Computed values

crystal	symmetry	system	method	remark	result	observed
Hf<sub>2</sub>Zr<sub>3</sub>MoN<sub>6</sub>	P-62m, No. 189	-	HSE	-	density of states within about 0.4 eV of the Fermi level 0.276 states/eV per atom	-
InGa<sub>2</sub>PAs<sub>2</sub>	Cm, No. 8	V<sub>P</sub><sup>×</sup>, 36-atom supercell	r²SCAN+D3(BJ)	-	theoretical widest gap near the Fermi level 0.341 eV; theoretical gap between filled and empty levels 0.000 eV	-
CsK2As	Fm-3m	-	r²SCAN+rVV10	-	energy above hull 0.0 meV/atom; cohesive energy 1.90 eV/atom; density 3.47 g/cm³	-
La0.5Y0.5Al0.25In0.75O3/KTaO3 on KTaO3(001)	-	-	a dielectric-dependent hybrid with spin–orbit coupling	this method failed a lab check: barrier for electrons	electron barrier from the first layer into the second -1.622 eV	-
AgPd<sub>3</sub>S<sub>4</sub>	P4<sub>2</sub>/m, No. 84	-	r²SCAN	-	colour CIELAB (L*) 70; colour CIELAB (a*) 2; colour CIELAB (b*) -1; colour CIELAB (C*) 2	-
BaY<sub>4</sub>Si<sub>5</sub>O<sub>17</sub>	P2<sub>1</sub>/m, No. 11	-	r²SCAN	-	electron Frohlich coupling 2.58; electron polaron binding 159 meV; electron polaron mass 0.84 m_e; mean longitudinal polar phonon 59 meV	-
Rb2Pd(NO2)2Cl2	Cmce	-	r²SCAN	-	volume 20.4 Å³ per atom	volume 20.71 Å³/atom (diffraction)
CdBr<sub>2</sub>/WSeTe bilayer	-	-	r²SCAN+rVV10 with HSE06 band edges	this method failed a lab check: barrier for holes	hole barrier from the lower sheet into the upper 3.28 eV	-
MgZnS2	P-4m2	-	the RPA on formation and cohesion (on r²SCAN's orbitals)	-	cohesive energy by the RPA 3.34 eV per atom; formation energy by the RPA -1.356 eV per atom	-
Ba5PtSb2	Pnma	-	r²SCAN+rVV10	-	magnetic moment 0.03 μB per atom	-
zinc-blende MgSe	-	V<sub>Mg</sub>	r²SCAN+rVV10 with HSE06 band edges	further charges may be stable	emission width at 300 K (electron capture at charge -1) 0.44 eV	-
BaCa<sub>2</sub>P<sub>2</sub>	P-3m1, No. 164	-	r²SCAN+rVV10	-	magnetic moment 0.00 μB per atom	-
LaRu	P6<sub>3</sub>/mmc, No. 194	-	r²SCAN	-	states at the Fermi level 0.46 per eV per atom	-
Ru<sub>2</sub>GaSb	Fm-3m, No. 225	-	r²SCAN	-	states at Fermi level with spin-orbit coupling 0.14 per eV per atom	-
Co<sub>3</sub>Ni	Pm-3m, No. 221	at 4.5 GPa	HISS	-	lowest optical phonon at the zone centre (negative if imaginary) 206.8 cm⁻¹	-
diamond-cubic Ge	Fd-3m	-	r²SCAN	-	nearest neighbours (Ge–Ge) 2.46 Å	-
Li<sub>3</sub>Sc(BO<sub>3</sub>)<sub>2</sub>	P2<sub>1</sub>/c, No. 14	-	r²SCAN	-	mean on site force constant (Li) 72 N/m; mean on site force constant (Sc) 276 N/m; mean on site force constant (B) 617 N/m; mean on site force constant (O) 321 N/m	-
TaW<sub>2</sub>CN<sub>2</sub>	Amm2, No. 38	-	r²SCAN	-	volume 10.5 Å³ per atom	-
Cu2MnSnSe2S2	C2	-	r²SCAN	-	Neel temperature 23 K; mean field temperature 36 K; Curie Weiss temperature -60 K; magnon bandwidth 5.0 meV; fastest magnon speed 4.0 km/s; slowest magnon speed 0.74 km/s	-
Ba<sub>2</sub>Ca(HPO<sub>4</sub>)<sub>2</sub>(H<sub>2</sub>PO<sub>4</sub>)<sub>2</sub>	P2<sub>1</sub>/c, No. 14	-	r²SCAN	-	bulk over shear modulus 2.19; longitudinal sound speed 5.19 km/s; transverse sound speed 2.77 km/s; mean sound speed 3.09 km/s; Debye temperature 405 K; minimum lattice thermal conductivity 1.2 W/(m K)	-
Rb<sub>4</sub>AuBr<sub>7</sub>	C2/m, No. 12	-	r²SCAN+rVV10	-	unscreened plasma energy of free electrons 1.98 eV; least unscreened plasma energy over polarisations 0.01 eV; lowest plasmon 2.58 eV; width of clear window above plasmon 0.76 eV; sunlight absorbed by an opaque piece 71 %; daylight through a 10 nm film 93 %	-
MoNb<sub>6</sub>In	Pm-3, No. 200	-	r²SCAN	-	density 8.808 g/cm³; mean distance to the nearest neighbour 2.629 Å; lattice constant a 5.251 Å; mean distance from the Mo site to its 12 nearest neighbours 2.914 Å	-
NaOs<sub>2</sub>O<sub>2</sub>Br<sub>6</sub>	Immm, No. 71	-	r²SCAN+rVV10	-	states at Fermi level with spin-orbit coupling 0.52 per eV per atom	-
MgAuCu2	I4/mmm, no. 139	-	GGA-PBEsol	-	phonon-limited resistivity at 300 K 4.0 μΩ cm	-